DFT results

LaMnSiN (space group #129); DFT (r2SCAN) (remark: doubtful); volume 15.9 A^3/atom
BaCa3Pd (space group #107); r2SCAN+rVV10; volume 39.1 A^3/atom
KTl2SbI6 (space group #146); r2SCAN+rVV10; volume 44.7 A^3/atom
LiCu2PSe4 (space group #121); DFT (r2SCAN); volume 21.2 A^3/atom
CaMgSi (space group P4/nmm); DFT (r2SCAN); volume 23.3 A^3/atom [experiment: CaMgSi (Pnma): volume 22.68 Å³/atom (100 K, diffraction)]
TiWInC (space group #186); DFT (PBEsol); volume 14.3 A^3/atom
YCo4Si2 (space group #136); DFT (r2SCAN); volume 13.3 A^3/atom
La4AsN2Te2 (space group #12); r2SCAN+rVV10; volume 27.3 A^3/atom
monoclinic Cu2GeS3, uniaxial [001] strain of -0.8%; r2SCAN+D3(BJ); volume 17.9 A^3/atom
Zn4TeSSe2 (space group Pm), Pm order with 62% unlike pairs; Stillinger-Weber (force field); volume 23.6 A^3/atom
YbCd2P2 (space group #164); DFT (r2SCAN); volume 21.8 A^3/atom
Ca2ZnAs2 (space group #72); DFT (r2SCAN); volume 23.7 A^3/atom
Sr2NdCu2GaO7 (space group Ima2); r2SCAN+U; volume 13.3 A^3/atom
Co5AuS8 (space group #216); DFT (r2SCAN); volume 15.6 A^3/atom
Cs2NbBr4F2 (space group #12); r2SCAN+rVV10; volume 31.8 A^3/atom
Ca2AuSb (space group #225); DFT-LDA; volume 24.3 A^3/atom
In3Ga2B2Bi7 (space group #160); r2SCAN+SOC; volume 31.9 A^3/atom
Ba2InTe4 (space group #2); r2SCAN+rVV10; volume 38.3 A^3/atom
CaTiVO5 (space group C2/c); r2SCAN+U; volume 12.3 A^3/atom
La3ZnIn2 (space group P4/mmm); DFT (PBEsol); volume 28.0 A^3/atom
Lu10CuAu (space group #139), uniaxial [001] strain of -1.2%; SOGGA; volume 25.0 A^3/atom
Sc2ZrNi4Ge2Si2 (space group #71); DFT (r2SCAN); volume 14.4 A^3/atom
CaO2 (space group I4/mmm); hybrid DFT (HSE06); volume 12.2 A^3/atom
MgCdZnSe3 (space group #186); PET-OMAD-S (machine-learned potential); volume 25.5 A^3/atom